Computed values

1. Ba5Sb2O2 in Cmmm: r²SCAN volume 33.4 Å³ per atom
2. Sc3AsO6 in P-3m1: r2SCAN+rVV10 volume 12.4 Å³ per atom
3. RbVO8P2 in P21/c: r²SCAN volume 14.8 Å³ per atom; vs observed: volume 14.31 Å³/atom (diffraction)
4. 3R-CuCNS: HSE volume 18.1 Å³ per atom; vs observed: CuCNS (Pbca): volume 16.53 Å³/atom (diffraction)
5. Heusler AlTiZr2: r²SCAN volume 20.1 Å³ per atom
6. Ru3Ta in Imm2: r²SCAN volume 14.5 Å³ per atom
7. CdNa2GeTe2Se2 in C2: BLYP+D3(BJ) (remark: doubtful: it relaxed to a cell whose proportions differ from the given one's by over 8%) volume 26.8 Å³ per atom
8. Be2Zn2TeSe3 in Pm: PET-MAD-S 1.6 (machine-learned potential) volume 21.2 Å³ per atom
9. Cm2PoO2 in I4/mmm: r²SCAN volume 21.2 Å³ per atom
10. Ni7Si in Fm-3m: r²SCAN volume 10.5 Å³ per atom
11. TiW in Pm-3m: GGA-PBEsol volume 15.5 Å³ per atom
12. Rh3Pu2Si in R-3m: r²SCAN volume 17.2 Å³ per atom
13. Ga4ZnBa2Si3 in P-4m2: r²SCAN volume 21.6 Å³ per atom
14. PdIr2Si2 in P4/mbm: SevenNet-0 (machine-learned potential) volume 14.1 Å³ per atom
15. C3H8NNaO6S in P21/c: r2SCAN+rVV10 volume 9.0 Å³ per atom; vs observed: volume 9.44 Å³/atom (298 K, diffraction)
16. ScGaNb2O8 in P-1: CHGNet 0.3.0+D3(BJ) (machine-learned potential) volume 11.3 Å³ per atom
17. TiLuN2 in R-3m: r²SCAN volume 11.2 Å³ per atom
18. Sb3S4 in R-3m: rVV10 volume 25.5 Å³ per atom
19. Sn2Ti3Mn3Li4O16 in Cm: r2SCAN+U volume 10.8 Å³ per atom
20. black orthorhombic PbCsI3: r²SCAN volume 46.6 Å³ per atom; vs observed: volume 47.46 Å³/atom (295 K, diffraction)
21. Ga5ZnAg6 in C2/m: r²SCAN volume 16.8 Å³ per atom
22. γ-Ni2SiO4: r2SCAN+U volume 9.3 Å³ per atom; vs observed: volume 9.30 Å³/atom (296 K, diffraction)
23. AuSrP in P-6m2: MS-PBEl volume 23.6 Å³ per atom
24. Ga3ZrY in Immm: r²SCAN volume 20.0 Å³ per atom
25. Pd3Mg2Si2 in R3m: r²SCAN volume 15.6 Å³ per atom
26. AlTa2C MAX phase: r²SCAN volume 14.3 Å³ per atom
27. NaAg5Br6 in C2/m: r2SCAN+rVV10 volume 23.9 Å³ per atom
28. HfSiO4 in Cmmm, (010) in-plane biaxial strain of +1.2%: r²SCAN volume 10.3 Å³ per atom; vs observed: unstrained HfSiO4 (I41/amd): volume 10.73 Å³/atom (diffraction)
29. SnIn2CaO6 in R3: PET-OMat-S (machine-learned potential) volume 13.5 Å³ per atom
30. GaSrLiN2 in C2/m: r²SCAN volume 13.0 Å³ per atom; vs observed: volume 13.00 Å³/atom (diffraction)
31. MgZn2HgSTe3 in Pm: GGA-PBEsol volume 28.4 Å³ per atom
32. Mg2Si in Fm-3m, -2.4% uniaxial strain along [001]: GGA-PBEsol volume 20.8 Å³ per atom; vs observed: unstrained Mg2Si (Fm-3m): volume 21.34 Å³/atom (diffraction)